DFT results

r²SCAN gives monoclinic CsPt2B2 (C2/m) a DOS(EF) of 0.19 per eV per atom. PBEsol+DMFT predicts that B2 RhAl (Pm-3m) has a long-time d-shell moment in the paramagnet (maximum over sites) of 0.034 μ_B, a highest instantaneous on-site magnetic moment of the d electrons of 1.120 μ_B and a quasiparticle mass enhancement factor m*/mb of 1.070. r²SCAN predicts that Co2CrSi Heusler alloy has a magnetic moment of 1.0 Bohr magnetons per atom. r²SCAN+U predicts that tetragonal RaFe2AmO5 (P4/nmm) has a distance between the nearest iron and oxygen atoms of 1.87 Å, a distance between the nearest americium and oxygen atoms of 2.48 Å and a distance between the nearest radium and oxygen atoms of 2.82 Å. DFT-LDA predicts that monoclinic KRbMg3GeP4 (P2) (+2.4% [001] uniaxial strain) has an atomic volume of 24 Å³ per atom. r²SCAN predicts that a substitutionally disordered alloy of Zr5Ge2.25Ga0.75 (P63/mcm) has an E_mix of -9.8 meV per atom, a solid-solution interaction parameter W of -0.139 eV per shared site, a total spin moment per atom of 0.00 Bohr magnetons per atom, a mass per unit volume of 6.98 g/cm³ and a volume expansion relative to Vegard's rule of -0.1 %. r²SCAN predicts that calcium ferrite-type strontium indate has a lowest optical-branch frequency at the BZ center (negative for an imaginary mode) of 71.25 cm⁻¹, an orientationally averaged electronic relative permittivity εr,∞ of 4.184 and a static refractive index n(0) averaged over directions of 2.045. r²SCAN predicts that HfNbFeSi2 (C2/m) has a shear modulus of 107 GPa, an elastic modulus of 266 GPa, a Poisson's ratio ν of 0.24, a mass per unit volume of 8.52 g/cm³, a bulk modulus of 172 GPa and a universal anisotropy index A^U of 0.36. TPSSh gives CuMn2As2O8 (P-1) (on the lattice of CuZn2As2O8) a magnetic moment of 0.8 Bohr magnetons per atom. r²SCAN+D3(BJ) gives monoclinic C30H18 (P21/c) a calculated Eg^dir of 2.663 eV. r²SCAN gives tetragonal NbGe6 (I4/mmm) a mass per unit volume of 6.57 g/cm³, an energy relative to competing phases of 373 meV per atom, an E_coh of 4.01 eV per atom and a D(EF) of 0.57 per eV per atom. PET-MAD-S 1.6 (machine-learned potential) predicts that tetragonal InLa2Zn3Al4 (P-4m2) has an elastic modulus C44 of 52.46 GPa, a Poisson's ratio (Hill) of 0.264, a speed of sound (longitudinal, polycrystalline) of 4.820 km s⁻¹, a vt (polycrystal) of 2.731 km s⁻¹ and a ΘD (elastic) of 330.3 K. r²SCAN+rVV10 gives orthorhombic Ca3GeSe2S2 (Cmc21) a K0 of 50 GPa. r²SCAN gives rhombohedral Ba3Rh7P2 (R-3m) an elastic stiffness C11 of 150 GPa, an elastic stiffness C12 of 48.1 GPa, an elastic stiffness C13 of 74.0 GPa, an elastic stiffness C33 of 184 GPa, an elastic stiffness C44 of 31.3 GPa and an elastic stiffness C14 of 5.1 GPa. r²SCAN+rVV10 with HSE06 band edges predicts that a Cl-site vacancy in triclinic Au(SeO3)Cl (P-1) (2i site at (0.27, 0.2, 0.43)) (remark: further charges may be stable) has a (1+/0) thermodynamic transition level above the valence band edge of 0.91 eV and a (1+/0) thermodynamic transition level below the conduction band edge of 1.85 eV. r²SCAN predicts that the C49-TiSi2–InAlAs2(001) interface has a γ_int of 0.65 J m⁻². r²SCAN gives tetragonal Nb2Rh2InBi (I-42d) a Nb 4d orbital occupancy per atom of 4.1, a centre of gravity of the occupied Nb 4d states with respect to the top of the valence band of -2.06 eV, a Rh 4d orbital occupancy per atom of 8.3, a centre of gravity of the occupied Rh 4d states with respect to the top of the valence band of -2.99 eV, an In 5s orbital occupancy per atom of 1.1 and a centre of gravity of the occupied In 5s states with respect to the top of the valence band of -5.90 eV. HSE gives Zn on the Ta site in orthorhombic Zn2TaN3 (Cmc21) a (3+/2+) thermodynamic transition level above the valence band edge of 0.56 eV, a (3+/2+) thermodynamic transition level below the conduction band edge of 2.94 eV, a (2−/3−) thermodynamic transition level above the valence band edge of 2.21 eV and a (2−/3−) thermodynamic transition level below the conduction band edge of 1.29 eV. GGA-PBEsol gives an Ag dopant on a Pt site in rhombohedral Mg4PtSi2 (R-3m) (1 out of 4) a density of states N(E) averaged over approximately EF ± 0.4 eV of 0.330 states/eV per atom. r²SCAN+U gives Li2Ni31O32 (R-3m) a shear modulus of 100 GPa and an elastic modulus of 258 GPa. r²SCAN-L predicts that L10 TiRh (biaxially strained by -2% in the (001) plane) has a calculated energy band gap of 0.0 eV. In experiments on unstrained TiRh (phase not stated), the band gap is 0 eV (a metal, no gap). HSE gives triclinic Sn3Pb5O12 (P1) (biaxially strained by +1% in the (001) plane) a calculated Eg^dir of 1.771 eV. SevenNet-l3i5 (machine-learned potential) predicts that trigonal PdNi (P3m1) has an atomic volume of 14 Å³ per atom. r²SCAN predicts that alpha-eucryptite (LiAlSiO4) has a distance between the nearest silicon and oxygen atoms of 1.62 Å, a distance between the nearest aluminum and oxygen atoms of 1.75 Å and a distance between the nearest lithium and oxygen atoms of 1.94 Å. r²SCAN+rVV10 predicts that orthorhombic C2H7N7 (Pnma) has an elastic stiffness C44 of 1.8 GPa, an elastic stiffness C55 of 15.9 GPa and an elastic stiffness C66 of 2.0 GPa. r²SCAN+rVV10 with HSE06 band edges gives a Cl dopant on a S site in tetragonal SrBiS2F (P4/nmm) (2c site (0.25, 0.25, 0.81), most favorable growth conditions for this defect) (remark: further charges may be stable; By its imaginary polar vibration the perfect crystal would distort at 0 K, and these numbers are for the undistorted form) a formation energy at the VBM for charge state +1 of -0.90 eV. r²SCAN gives a (20-1) slab of monoclinic ruthenium monosilicide (C2/m) (terminated by Si over Ru) an isotropic part of the surface stress tensor (positive for tension) of 0.8 N/m. r²SCAN+rVV10 predicts that MAB phase manganese aluminum boride has a maximum atomic magnetic moment μ_max of 2.33 μ_B, a magnetization of 0.00 T, a magnitude of the spin polarisation of the Fermi-level density of states of 0.00 % and an energy change from FM to the most stable non-FM ordering of -112 meV per magnetic atom. Measurements on it find an ordered moment of 0.71 μB (for Mn, at 1.6 K, by neutron diffraction). r²SCAN predicts that orthorhombic Sr2Pt3Si5 (Ibam) has an elastic stiffness C11 of 212 GPa, an elastic stiffness C12 of 85.8 GPa, an elastic stiffness C13 of 83.8 GPa, an elastic stiffness C22 of 171 GPa, an elastic stiffness C23 of 90.2 GPa and an elastic stiffness C33 of 176 GPa. r²SCAN+rVV10 predicts that tetragonal CaLa2Te2 (P4/mbm) has an abs(m_spin) on La (SOC) of 0.14 μ_B. r²SCAN+U+rVV10 shifted to the HSE06 gap predicts that trigonal iron(III) chloride (P312) has a long-wavelength limit of the optical refractive index n∞ of 2.08, a high-frequency dielectric constant of 4.31, an index of refraction at 589 nm of 2.23, a Δn(λ → ∞) of 0.096, a 589 nm birefringence of 0.149 and an Abbe value of 7.0. HSE gives tetragonal Nb2VBi (P4/mmm) a density of states N(E) averaged over approximately EF ± 0.4 eV of 0.483 states/eV per atom and an ω_max(Γ) of the simulation cell of 275.2 cm⁻¹.